PbAuO₂ (space group P1̄) / r²SCAN / energy above the convex hull 51 meV/atom / cohesive energy 3.70 eV atom⁻¹ / D_calc 10.45 g/cm³ / spin-orbit-corrected formation energy per atom -0.658 eV atom⁻¹
Cs₃BiU₂S₉ (space group P3̄m1) / r2SCAN+rVV10 / electric field gradient (EFG) Vzz at bismuth nuclei 0.62 ×10²¹ V/m² / bismuth electric field gradient (EFG) asymmetry parameter 0.00 / size of the Bi NMR quadrupolar coupling CQ 6.28 MHz / frequency of the uppermost Bi NQR line 1.05 MHz
CaHPO₄·2H₂O (space group Cc) / r2SCAN+rVV10 / χ (monolayer) 0.88 eV / monolayer thickness excluding van der Waals radii 7.25 Å / bulk interlayer spacing 7.53 Å / shortest interlayer contact distance d_min 1.73 Å
BaGa₂O₄ (space group Ama2), n-type conduction / HSE06 + SOC / S (600 K, doping 1e+18 cm⁻³) -462 μV K⁻¹ / S (600 K, doping 1e+19 cm⁻³) -268 μV K⁻¹ / S (600 K, doping 1e+20 cm⁻³) -102 μV K⁻¹
La₅Ru₂Bi (space group I4/mcm) / r²SCAN / dNN(La–Ru) 2.54 Å / dNN(La–Bi) 3.52 Å
Y3ScO6 (space group Cmc21), Hf substituting for Sc, 1 in 4 / optPBE-vdW / calculated largest energy gap near the Fermi level 3.637 eV / calculated occupied-unoccupied gap 0.192 eV
Ca₂MgAgN (space group P4/mmm) / r²SCAN / electric field gradient (EFG) Vzz at calcium nuclei -7.77 ×10²¹ V/m² / calcium electric field gradient (EFG) asymmetry parameter 0.21 / size of the Ca NMR quadrupolar coupling CQ 7.66 MHz / frequency of the uppermost Ca NQR line 1.64 MHz / electric field gradient (EFG) Vzz at magnesium nuclei -4.79 ×10²¹ V/m² / magnesium electric field gradient (EFG) asymmetry parameter 0.00
RhPtAl₂ (space group Cmmm), neutral Al on the Pt site, 32-atom supercell, referenced to the pure elements / GGA-PBEsol / defect formation energy 2.12 eV
a-Zr₁₇.₅La₁₀.₂Hf₇.₄O₆₅ / r2SCAN+rVV10 (remark: a learned potential made the glass) / material density 6.555 g/cm³ / Young's modulus E 117.830 GPa / average cation coordination number 6.646 / average bond distance 2.248 Å / formation energy -3.732 eV atom⁻¹
KGa₃Cl₈ (space group C2/m) / r2SCAN+rVV10 / energy above the convex hull 45 meV/atom / cohesive energy 3.19 eV atom⁻¹ / D_calc 2.53 g/cm³
2H-SnS2 (space group P-3m1) / MPB, on r2SCAN with the gap of HSE06 / minimum center-to-center spacing of two waveguides at a wavelength of 1550 nm 1408 nm
Ca₄Rh₃H₁₂ (space group Im3̄m) / r²SCAN / bare Drude plasma energy 4.76 eV / lowest plasmon frequency 2.37 eV / transparency window width above the plasmon energy 0.95 eV / −Re(ε)/Im(ε) at a wavelength of 633 nm 3.1 / opaque-surface solar absorptance α_sol 35 % / VLT (10 nm film) 92 %
MgNi₂Zn₃ (space group P6/mmm) / HISS / calculated Eg 0.00 eV
Ge₃Si₃N₈ (space group R3) / GGA-PBEsol / low-frequency dielectric constant 10.6
SrZrO3/SrSnO3 on SrSnO3(001) / a dielectric-dependent hybrid + SOC / VBM of the first layer relative to the second layer 0.113 eV / calculated bandgap of the first layer 5.894 eV / calculated bandgap of the second layer 4.281 eV
BaMn₂Sb₂ (space group I4/mmm) / BLYP / sound velocity, longitudinal 3.10 km/s / transverse acoustic velocity 1.65 km/s / Debye characteristic temperature 175 K; vs experimental value: Debye temperature 202 K (tetragonal ThCr2Si2-type, calorimetric, heat capacity)